formula, space group, case, theory, remark, magnetic moment [μB/atom], experimental value
orthorhombic Gd3Ru2Ge3, #63, -, r2SCAN, -, 0.00, -
cubic Na3Mg2Mo3O8, #199, -, r2SCAN+U, -, 0.00, -
orthorhombic Sc2TiO5, #36, -, r2SCAN, -, 0.00, -
tetragonal Ba2Sr2Zr3O8Se2, #139, -, r2SCAN, -, 0.00, -
monoclinic NaCr(CO3)(SO4), #4, -, r2SCAN+U, -, 0.00, -
tetragonal FeTi2Ga2, #127, +3% (001) biaxial strain, r2SCAN, -, 0.26, -
NiAs-type NiTe, P63/mmc, -, r2SCAN, the magnetic order is undecided, 0.00, -
trigonal Hf2VS4Se2, #156, with the lattice vectors of Mo2VS4Se2, HSE06+D3(BJ), -, 0.11, -
orthorhombic FeZn2(0 0 1) surface, #63, 10.5 Å slab, PBEsol, -, 0.74, -
orthorhombic Y4ZnTe3, #65, -, r2SCAN+rVV10, -, 0.00, -
D019 Fe3Sn, #194, +1% [1-100] uniaxial strain, BLYP, -, 1.78, "Fe3Sn (P63/mmc): net moment 1.7 μB/atom (at 2 K, by SQUID magnetometry, on a single crystal)"
orthorhombic ZnNiF4, #65, -, r2SCAN+U, -, 0.00, -
tetragonal Ti3Os2Zn, #123, -, r2SCAN, -, 0.00, -
orthorhombic La2FeSi3, #69, -, r2SCAN, -, 0.00, -
cubic NpAl3, #221, +4.5% [110] uniaxial strain, LDA+SOC, not the ground state, 0.81, -
KFePtO4, P2/c, -, r2SCAN+U, -, 0.00, -
hexagonal ZrRuAs, -, -, r2SCAN, -, 0.00, -
AgRhNpO6, P-31c, -, r2SCAN, -, 0.00, -
orthorhombic Y3Co2Zn9, #71, -, r2SCAN, -, 0.00, -
trigonal TbYSb2, #164, -, r2SCAN+rVV10, 4f moments left out, 0.00, -
orthorhombic TaFeB, #51, -, r2SCAN, -, 0.00, -
elpasolite K2NaFeF6, -, -, r2SCAN+U, -, 0.00, -
monoclinic CdSnO2(OH)2, #12, -, r2SCAN, -, 0.00, -
tetragonal Au2Zn, #139, -, r2SCAN, -, 0.00, -